Computed values

Calculations on Si (001) covered by Pt2Si, with interfacial Al with DFT-r2SCAN yield an interfacial energy of 0.49 J m⁻².
Calculations on ZnAu3GaSe4 (P1) with r²SCAN+rVV10 yield a magnetic moment of 0.00 μB/atom.
With AM05, we obtain for tetragonal Cd5Sn3 (P4/mmm, No. 123) an electronic density of states near the Fermi level (within about 0.2 eV) of 0.388 states/eV per atom.
Calculations on β-HgS (F-43m) with DFT-HSE06 yield a calculated VBM–CBM gap of 0.22 eV. Experiment gives HgS (F-43m) an optical gap of 0.54 eV (film, absorption edge from transmission and reflection).
With PET-OMat-S (machine-learned potential), we obtain for CdZnSnO4 (Imma) a softest optical mode frequency at q = 0 (negative if unstable) of 57.76 1/cm, a lattice thermal conductivity at 300 K, averaged over x, y and z of 5.584 W m-1 K-1 and an orientation-averaged phonon thermal conductivity at 300 K for isotopically pure material of 5.671 W m-1 K-1.
With r²SCAN+rVV10, we obtain for TiN (100) [Fm-3m]/Tl2PtCl6 (100) [Fm-3m] a shortest film–substrate distance of 2.62 Å and an interface dipole potential step ΔV of -1.96 eV.
Calculations on monoclinic Rb2Ag2ZrSe2S2 (C2, No. 5) with r²SCAN+rVV10 yield a V/N of 28.2 Å3/atom.
With r²SCAN+rVV10, we obtain for 2H-tantalum disulfide (P63/mmc, No. 194) a K/μ of 1.54, a longitudinal wave velocity of 3.79 km/s, a v_t of 2.24 km/s, a Debye-averaged speed of sound of 2.48 km/s, a Debye temperature θ_D of 274 K and a κ_min of 0.64 W m-1 K-1. In the lab, TaS2 (P63/mmc) shows a Debye temperature of 250 K (calorimetric, low-temperature heat capacity).